Simulation summary

r2SCAN+rVV10 gives Tl<sub>2</sub>PuGeSe<sub>4</sub> (P2/m, #10) a calculated min. direct gap of 0.22 eV and a calculated band gap in the presence of spin-orbit coupling of 0.19 eV.

HSE06+D3 predicts that LaH<sub>2</sub>I (P-3m1, #164) ([11-20]–[0001] shear strain: +5.4%) has an avg. NN distance r<sub>NN</sub> of 2.591 angstrom, a minimum first-shell distance around La of 2.367 angstrom and a largest La–ligand distance in the first coordination shell of 2.566 angstrom.

r²SCAN predicts that Zn<sub>3</sub>(PO<sub>4</sub>)<sub>2</sub> (P-1, #2) has a number of electrons in occupied 3d states per Zn atom of 9.9, an occupied Zn 3d band centre relative to the VBM of -4.33 eV, a number of electrons in occupied 3p states per P atom of 1.0, an occupied P 3p band centre relative to the VBM of -5.45 eV, a number of electrons in occupied 2p states per O atom of 5.2 and an occupied O 2p band centre relative to the VBM of -3.26 eV.

As measured, InP (F-43m) has a volume of 25.03 Å³/atom (diffraction). r2SCAN+rVV10 gives InP (P4<sub>2</sub>/mnm, #136) a V/N of 26.8 A^3/atom.